Computed values

Mg6HfN2 (space group P-3m1); r2SCAN; phonon-limited resistivity along the most conductive direction at room temperature 7.71 μΩ·cm; resistivity anisotropy ρ_max/ρ_min 7.85; phonon-limited resistivity at 77 K from the Ziman formula (r2SCAN) 1.16 μΩ·cm; r2SCAN relative temperature coefficient of the electron-phonon resistivity, d(ln ρ)/dT, at room temperature 0.411 % per K; τ_Drude (300 K, r2SCAN) 18.6 fs; Drude plasma frequency calculated with r2SCAN 4.91 eV
rocksalt ZrN (space group Fm-3m); PBEsol; phonon-limited resistivity along the most conductive direction at room temperature 10.88 μΩ·cm; resistivity anisotropy ρ_max/ρ_min 1.00; resistivity due to phonon scattering at 77 K, calculated with Ziman's formula 0.91 μΩ·cm; phonon-limited TCR at room temperature 0.436 % per K; Drude transport lifetime τtr at room temperature 5.7 fs; DFT-PBEsol intraband plasma frequency 8.91 eV [experiment: ZrN (Fm-3m): plasma energy 7.35 eV (film, 295 K, Drude-Lorentz fit to published optical spectra)]
ScGa2 (space group Imma); r2SCAN; phonon-limited resistivity along the most conductive direction at room temperature 21.07 μΩ·cm; resistivity anisotropy ρ_max/ρ_min 1.45; phonon-limited resistivity at 77 K from the Ziman formula (r2SCAN) 3.89 μΩ·cm; r2SCAN relative temperature coefficient of the electron-phonon resistivity, d(ln ρ)/dT, at room temperature 0.365 % per K; τ_Drude (300 K, r2SCAN) 9.8 fs; Drude plasma frequency calculated with r2SCAN 4.36 eV